Calculated properties

## AgSn2Se3 (C2/c, No. 15)
r²SCAN results
volume: 24.5 Å³ per atom

## Nb10GaGe (C2/m)
HSE results
volume: 17.3 Å³ per atom

## Be2Zn3Se3Te2 (R3m, No. 160)
GGA-PBEsol results
volume: 22.3 Å³ per atom

## Pb7SiC4 (P3m1, No. 156)
PET-MAD-S 1.6 (machine-learned potential) results
volume: 24.4 Å³ per atom

## Co3Sn2Ge (P6/mmm, No. 191)
r²SCAN results
volume: 16.2 Å³ per atom

## Hf2TaMn3 (P-3m1, No. 164)
GGA-PBEsol results
volume: 14.7 Å³ per atom

## CeFe2Al8 (Pbam, No. 55)
r²SCAN results
volume: 16.3 Å³ per atom

## PtTe2 (Pa-3, No. 205)
SCAN results
volume: 23.6 Å³ per atom
expt.: PtTe2 (P-3m1): volume = 24.43 Å³/atom (diffraction)

## FeCo5 (Cmmm, No. 65)
r²SCAN results
volume: 10.9 Å³ per atom

## Ca6Pd5RhF24 (Fmmm, No. 69)
HSE results
volume: 13.6 Å³ per atom

## Pb2CdSnSe4 (R3m, No. 160), ε_[0001] = -0.8%, uniaxial
HSE results
volume: 27.1 Å³ per atom

## Co4Al2O9 (P-3c1, No. 165)
r²SCAN results
volume: 8.5 Å³ per atom

## LiBe3Al2 (P63/mmc)
GGA-PBEsol results
volume: 11.4 Å³ per atom

## Ca2Ag3Au3Ga4 (Imm2, No. 44)
HSE results
volume: 19.8 Å³ per atom

## Ta6TeSe2 (C2/m)
r2SCAN+D4 results
volume: 20.3 Å³ per atom

## Co2CuAl3 (Cmmm, No. 65)
HSE results
volume: 11.7 Å³ per atom